crystal & space group & method & result & experimental value \\
\hline
LaO$_3$Sc & #161 & DFT-HSE06 & theoretical minimum direct energy gap 5.87 eV; theoretical band gap including spin-orbit coupling 5.87 eV & LaO3Sc (Pnma): band gap = 6.0 eV (onset of optical conductivity) \\
F$_7$Ti$_2$Tl & #65 & DFT-HSE06 & size of the largest magnetic moment inside any titanium atomic sphere 0.73 μB & - \\